Simulation summary

At the GGA-PBEsol level, PtCu₆ (space group Fmmm) (remark: without LO-TO splitting) shows a highest zone-center phonon frequency of 261 cm-1.

According to HSE12s, a nanosheet of anhydrous magnesium chloride (+1% equibiaxial in-plane strain) (remark: without LO-TO splitting) has a highest zone-center phonon frequency of 394 cm-1.

At the r²SCAN level, CaZn₃(CO₃)₄ (space group R32) (remark: has imaginary modes; without LO-TO splitting) shows a highest zone-center phonon frequency of 1486 cm-1.

According to r²SCAN, hafnon (hafnium(IV) silicate) (remark: without LO-TO splitting) has a highest zone-center phonon frequency of 1026 cm-1. As measured, it has a highest zone-centre phonon of 1018 cm⁻¹ (Raman spectroscopy).

At the SevenNet-0+D3(BJ) (machine-learned potential) level, BiSbTe₃ (space group Pmn2₁) (remark: without LO-TO splitting) shows a highest zone-center phonon frequency of 143 cm-1. Measurements on BiSbTe3 (alloy, R-3m) find a highest zone-centre phonon of 155.5 cm⁻¹ (Raman).

According to PBEsol+U, PdAsO₄ (space group Cm) (remark: without LO-TO splitting) has a highest zone-center phonon frequency of 726 cm-1.

According to r²SCAN, BaCaZnBi₂ (space group Cmc2₁) (+0.5% isotropic strain within the (001) plane) (remark: without LO-TO splitting) has a highest zone-center phonon frequency of 214 cm-1.

According to MACE-MPA-0 (machine-learned potential), Lu₄S (space group R-3m) (remark: without LO-TO splitting) has a highest zone-center phonon frequency of 289 cm-1.

According to r²SCAN, SrLaScZrO₆ (space group Pc) (remark: without LO-TO splitting) has a highest zone-center phonon frequency of 728 cm-1.

At the r²SCAN level, Co₃Ni₄ (space group I4/mmm) (remark: without LO-TO splitting) shows a highest zone-center phonon frequency of 292 cm-1.

According to GGA-PBEsol, AgBi₃S₆ (space group P-1) (+1.6% strain applied along the [010] axis) (remark: without LO-TO splitting) has a highest zone-center phonon frequency of 323 cm-1.

According to HSE, Lu2ScInO (space group P4/mmm) (remark: without LO-TO splitting) has a highest zone-center phonon frequency of 418 cm-1.